Simulation summary

Within PBE+U, the nickel oxide Ni₄O₅ in C2/m (remark: the magnetic order is undecided) is found to have a max. atomic moment of 1.75 μ_B, a net magnetization of 0.00 T, an absolute DOS spin polarization at EF of 100 % and a lowest energy among non-FM spin configurations, referenced to FM of -15 meV per magnetic atom.
BaTi3Bi5 in P6/mmm was studied in r2SCAN, where its density ρ equals 8.39 g/cc, its cohesive energy Ec equals 3.51 eV/atom and its D(EF) equals 0.50 per eV per atom.
Within HSE06, CsKLiGaF₆ in F4̄3m is found to have a theoretical direct gap Eg^dir of 8.27 eV.
matlockite-type BaFI in P4/nmm was studied in HSE06@PBE, where its theoretical bandgap energy equals 4.81 eV.
Co2VO4 in Imma was studied in r2SCAN, where its density ρ equals 5.38 g/cc, its energy above the lowest-energy combination of other phases equals 14 meV/atom and its cohesive energy Ec equals 5.45 eV/atom.
Within rev-vdW-DF2, BN in Fmm2 (+1% biaxial strain in the (010) plane) is found to have a theoretical min. direct gap of 4.409 eV. When BN (hexagonal layered, P63/mmc) is measured, the smallest direct gap is 6.36 eV (film, 300 K, photocurrent excitation spectroscopy).
Within GLLB-SC, the indium fluoride InF₃ in R3̄c is found to have a conduction-band effective mass of 0.58 m_0.
NiGaO(PO₄) in C2/c was studied in HSE06, where its theoretical bandgap energy equals 5.18 eV.